DFT results

Q: What does r2SCAN+rVV10 give for BaTeS3 in Pnma, no. 62?
A: The phonon entropy at 50 K is 31.0 J/(mol K), the phonon entropy at 100 K is 77.0 J/(mol K), the phonon entropy at 200 K is 144.0 J/(mol K), the phonon entropy at 298 K is 189.0 J/(mol K), the phonon entropy at 600 K is 273.5 J/(mol K) and the phonon entropy at 1000 K is 336.5 J/(mol K).

Q: What does r²SCAN give for Nd2Fe2O3Se2 in I4/mmm, no. 139?
A: The phonon entropy at 50 K is 27.9 J/(mol K), the phonon entropy at 100 K is 90.0 J/(mol K), the phonon entropy at 200 K is 193.5 J/(mol K), the phonon entropy at 298 K is 269.1 J/(mol K), the phonon entropy at 600 K is 415.8 J/(mol K) and the phonon entropy at 1000 K is 527.4 J/(mol K).

Task: estimate the r2SCAN+rVV10 result for Ba2BiInS5 in Cmc21.
Answer: phonon entropy at 50 K 49.5 J/(mol K), phonon entropy at 100 K 128.7 J/(mol K), phonon entropy at 200 K 250.2 J/(mol K), phonon entropy at 298 K 332.1 J/(mol K), phonon entropy at 600 K 484.2 J/(mol K) and phonon entropy at 1000 K 597.6 J/(mol K)

As measured, Mg2V2O7 (phase not stated) has a standard entropy of 200.3 J/(mol K) (298 K).
Q: What does r²SCAN give for magnesium pyrovanadate (Mg2V2O7) in C2/c, no. 15?
A: The phonon entropy at 50 K is 14 J/(mol K), the phonon entropy at 100 K is 48 J/(mol K), the phonon entropy at 200 K is 129 J/(mol K), the phonon entropy at 298 K is 198 J/(mol K), the phonon entropy at 600 K is 355 J/(mol K) and the phonon entropy at 1000 K is 486 J/(mol K).

Task: estimate the r²SCAN result for palladium(II) fluoride (PdF2) in Pa-3, no. 205.
Answer: phonon entropy at 50 K 5.4 J/(mol K), phonon entropy at 100 K 21.0 J/(mol K), phonon entropy at 200 K 52.8 J/(mol K), phonon entropy at 298 K 77.4 J/(mol K), phonon entropy at 600 K 126.0 J/(mol K) and phonon entropy at 1000 K 163.5 J/(mol K)

Measurements on WO3 (monoclinic, P21/c) find a standard entropy of 18.14 cal/(mol K) (298 K).
Task: estimate the r²SCAN result for WO3 in P21/c.
Answer: phonon entropy at 50 K 4.8 J/(mol K), phonon entropy at 100 K 18.4 J/(mol K), phonon entropy at 200 K 49.2 J/(mol K), phonon entropy at 298 K 75.2 J/(mol K), phonon entropy at 600 K 132.4 J/(mol K) and phonon entropy at 1000 K 180.4 J/(mol K)

Task: estimate the r²SCAN result for MnCo5Ga4 in P4/mmm, no. 123.
Answer: phonon entropy at 50 K 13 J/(mol K), phonon entropy at 100 K 70 J/(mol K), phonon entropy at 200 K 191 J/(mol K), phonon entropy at 298 K 279 J/(mol K), phonon entropy at 600 K 445 J/(mol K) and phonon entropy at 1000 K 571 J/(mol K)

When LiInSe2 (Pna21) is measured, the standard entropy is 146.6 J/(mol K) (298.15 K, adiabatic calorimetry).
Q: What does r2SCAN+rVV10 give for chalcopyrite lithium indium diselenide (LiInSe2)?
A: The phonon entropy at 50 K is 22.8 J/(mol K), the phonon entropy at 100 K is 54.8 J/(mol K), the phonon entropy at 200 K is 104.8 J/(mol K), the phonon entropy at 298 K is 140.4 J/(mol K), the phonon entropy at 600 K is 206.8 J/(mol K) and the phonon entropy at 1000 K is 257.2 J/(mol K).

Q: What does r²SCAN give for lanthanum oxysulfate (La2O2(SO4)) in C2/c, no. 15?
A: The phonon entropy at 50 K is 15.3 J/(mol K), the phonon entropy at 100 K is 54.0 J/(mol K), the phonon entropy at 200 K is 127.8 J/(mol K), the phonon entropy at 298 K is 187.2 J/(mol K), the phonon entropy at 600 K is 315.0 J/(mol K) and the phonon entropy at 1000 K is 422.1 J/(mol K).

Q: What does r²SCAN give for strontium metatantalate (SrTa2O6) in P4/mmm, no. 123?
A: The phonon entropy at 50 K is 14.4 J/(mol K), the phonon entropy at 100 K is 53.1 J/(mol K), the phonon entropy at 200 K is 133.2 J/(mol K), the phonon entropy at 298 K is 198.0 J/(mol K), the phonon entropy at 600 K is 334.8 J/(mol K) and the phonon entropy at 1000 K is 443.7 J/(mol K).

Task: estimate the r²SCAN result for Nb4AlC3 MAX phase.
Answer: phonon entropy at 50 K 4.8 J/(mol K), phonon entropy at 100 K 30.4 J/(mol K), phonon entropy at 200 K 94.4 J/(mol K), phonon entropy at 298 K 149.6 J/(mol K), phonon entropy at 600 K 269.6 J/(mol K) and phonon entropy at 1000 K 366.4 J/(mol K)

Q: What does r2SCAN+rVV10 give for C5H5BF4KNO in Pbcm?
A: The phonon entropy at 50 K is 41 J/(mol K), the phonon entropy at 100 K is 101 J/(mol K), the phonon entropy at 200 K is 198 J/(mol K), the phonon entropy at 298 K is 277 J/(mol K), the phonon entropy at 600 K is 468 J/(mol K) and the phonon entropy at 1000 K is 646 J/(mol K).

Task: estimate the r²SCAN result for sodium gallium hydride (NaGaH4) in Cmcm, no. 63.
Answer: phonon entropy at 50 K 15.6 J/(mol K), phonon entropy at 100 K 42.0 J/(mol K), phonon entropy at 200 K 82.2 J/(mol K), phonon entropy at 298 K 112.8 J/(mol K), phonon entropy at 600 K 181.2 J/(mol K) and phonon entropy at 1000 K 243.6 J/(mol K)

Q: What does r2SCAN+rVV10 give for Hg2NpO4 in P-1, no. 2?
A: The phonon entropy at 50 K is 44.1 J/(mol K), the phonon entropy at 100 K is 91.7 J/(mol K), the phonon entropy at 200 K is 166.6 J/(mol K), the phonon entropy at 298 K is 221.9 J/(mol K), the phonon entropy at 600 K is 333.2 J/(mol K) and the phonon entropy at 1000 K is 420.0 J/(mol K).

Task: estimate the r2SCAN+rVV10 result for KHg(CN)2I in Cmcm.
Answer: phonon entropy at 50 K 56.0 J/(mol K), phonon entropy at 100 K 114.8 J/(mol K), phonon entropy at 200 K 197.4 J/(mol K), phonon entropy at 298 K 253.4 J/(mol K), phonon entropy at 600 K 359.8 J/(mol K) and phonon entropy at 1000 K 441.7 J/(mol K)

Q: What does r2SCAN+U give for K2NiO2 in I4/mmm?
A: The phonon entropy at 50 K is 16.0 J/(mol K), the phonon entropy at 100 K is 54.0 J/(mol K), the phonon entropy at 200 K is 115.0 J/(mol K), the phonon entropy at 298 K is 156.5 J/(mol K), the phonon entropy at 600 K is 236.5 J/(mol K) and the phonon entropy at 1000 K is 298.5 J/(mol K).

Q: What does r2SCAN+U give for BaNiMo2O8 in R-3, no. 148?
A: The phonon entropy at 50 K is 31 J/(mol K), the phonon entropy at 100 K is 90 J/(mol K), the phonon entropy at 200 K is 197 J/(mol K), the phonon entropy at 298 K is 280 J/(mol K), the phonon entropy at 600 K is 456 J/(mol K) and the phonon entropy at 1000 K is 600 J/(mol K).

Task: estimate the r2SCAN+U result for TlMnF3 in Pm-3m.
Answer: phonon entropy at 50 K 31.0 J/(mol K), phonon entropy at 100 K 73.5 J/(mol K), phonon entropy at 200 K 138.0 J/(mol K), phonon entropy at 298 K 182.5 J/(mol K), phonon entropy at 600 K 265.5 J/(mol K) and phonon entropy at 1000 K 328.5 J/(mol K)

Task: estimate the r²SCAN result for Sr3UO6 in P21/c.
Answer: phonon entropy at 50 K 26 J/(mol K), phonon entropy at 100 K 81 J/(mol K), phonon entropy at 200 K 182 J/(mol K), phonon entropy at 298 K 261 J/(mol K), phonon entropy at 600 K 419 J/(mol K) and phonon entropy at 1000 K 543 J/(mol K)

Q: What does r²SCAN give for Ba3Al2Sn2 in Immm?
A: The phonon entropy at 50 K is 55.3 J/(mol K), the phonon entropy at 100 K is 135.1 J/(mol K), the phonon entropy at 200 K is 239.4 J/(mol K), the phonon entropy at 298 K is 305.2 J/(mol K), the phonon entropy at 600 K is 424.9 J/(mol K) and the phonon entropy at 1000 K is 513.1 J/(mol K).

Q: What does r²SCAN give for Ga8As7N in F-43m, no. 216?
A: The phonon entropy at 50 K is 51 J/(mol K), the phonon entropy at 100 K is 162 J/(mol K), the phonon entropy at 200 K is 357 J/(mol K), the phonon entropy at 298 K is 496 J/(mol K), the phonon entropy at 600 K is 763 J/(mol K) and the phonon entropy at 1000 K is 963 J/(mol K).

Task: estimate the r2SCAN+rVV10 result for Sr5MnS6 in C2/m, no. 12.
Answer: phonon entropy at 50 K 46 J/(mol K), phonon entropy at 100 K 145 J/(mol K), phonon entropy at 200 K 308 J/(mol K), phonon entropy at 298 K 418 J/(mol K), phonon entropy at 600 K 620 J/(mol K) and phonon entropy at 1000 K 772 J/(mol K)

Q: What does r2SCAN+rVV10 give for Ca2Ga2O2Se3 in P-3m1, no. 164?
A: The phonon entropy at 50 K is 24.3 J/(mol K), the phonon entropy at 100 K is 81.9 J/(mol K), the phonon entropy at 200 K is 187.2 J/(mol K), the phonon entropy at 298 K is 263.7 J/(mol K), the phonon entropy at 600 K is 410.4 J/(mol K) and the phonon entropy at 1000 K is 522.0 J/(mol K).

Task: estimate the r²SCAN result for Sc3Al5O12 in Ia-3d, no. 230.
Answer: phonon entropy at 50 K 6 J/(mol K), phonon entropy at 100 K 42 J/(mol K), phonon entropy at 200 K 158 J/(mol K), phonon entropy at 298 K 276 J/(mol K), phonon entropy at 600 K 554 J/(mol K) and phonon entropy at 1000 K 792 J/(mol K)